Computed values

According to GGA-PBEsol, CsZnAs (space group P4/nmm) has a C44 of 12.59 GPa, a VRH Poisson's ratio of 0.190, a polycrystalline shear wave velocity of 1.690 km s⁻¹ and a Debye temperature from elastic wave velocities of 184.4 K.
According to HSE, N on O's site next to Y on La's site in hexagonal La2O3 (space group P-3m1) (remark: the host may rearrange around N_O–Y_La(+2)) has a metastable (2+/1+) charge transition level above the VBM of 2.14 eV and a metastable (2+/1+) charge transition level below the CBM of 3.16 eV.
At the r²SCAN level, SrNp2S5 (space group P21/c) shows a mean atomic volume of 22.9 Å^3/atom.
At the r²SCAN with spin–orbit coupling level, Pt2CoGa (space group I4/mmm) shows an orbital moment of Co for c-axis magnetisation of 0.095 μB.
At the r²SCAN level, Sr2Pt2Cu (space group Immm) shows a worst-axis ρ_0λ of 31.6 ×10⁻¹⁶ Ω m².
According to PBEsol+DMFT, ZrCoPtAl (space group F-43m) has a maximum dynamically screened moment of a d shell in the paramagnetic state of 1.392 μB and a largest instantaneous d-shell magnetic moment of 1.728 μB.
According to PBE+D3, rock salt HoN has a mean atomic volume of 14.2 Å^3/atom. Measurements on it find a volume of 14.47 Å³/atom (diffraction).
At the r²SCAN+rVV10 level, C15H11Br2MnN3 (space group C2/c) shows a NN C–H separation of 1.08 Å, a NN C–N separation of 1.33 Å, a NN Mn–N separation of 2.18 Å and a NN Mn–Br separation of 2.50 Å.
According to r²SCAN with spin–orbit coupling, n-type conduction in CsSrCl3 (space group P4/mbm) has a maximum power factor per unit relaxation time (PF/τ) for Seebeck magnitudes ≥ 100 μV/K at room temperature of 2.7 ×10¹⁰ W/(m K² s), a maximum power factor per unit relaxation time (PF/τ) for Seebeck magnitudes ≥ 100 μV/K at 600 K of 7.5 ×10¹⁰ W/(m K² s) and a maximum power factor per unit relaxation time (PF/τ) for Seebeck magnitudes ≥ 100 μV/K at 900 K of 18 ×10¹⁰ W/(m K² s).
According to AM05, V2RhC (space group P63/mmc) has a density of states N(E) averaged over approximately E_F ± 0.2 eV of 0.788 states/eV per atom.
According to r²SCAN, the (010) surface of Be2PN3 (space group Cmc21) has an E_vac − E_VBM of 6.44 eV.
According to GGA-PBEsol, Ba3SrAg4Se6 (space group Cm) has a mean atomic volume of 26.6 Å^3/atom.
At the r²SCAN+rVV10 level, AgSb2PSe2 (space group I-4m2) (on the lattice of AgIn2PSe2) shows a density of states N(E) averaged over approximately E_F ± 0.2 eV of 0.409 states/eV per atom.
At the r²SCAN+rVV10 level, CsKCeBr6 (space group P-31c) shows a hull distance of 70 meV atom⁻¹, a cohesive energy (E_coh) of 3.54 eV/atom and a density ρ of 3.42 g cm⁻³.
At the optB88-vdW level, CaZnAl (space group C2/m) shows a computed bandgap energy of 0.00 eV.
According to r²SCAN, Hf4O5N2 (space group I4cm) has a mean atomic volume of 11.7 Å^3/atom.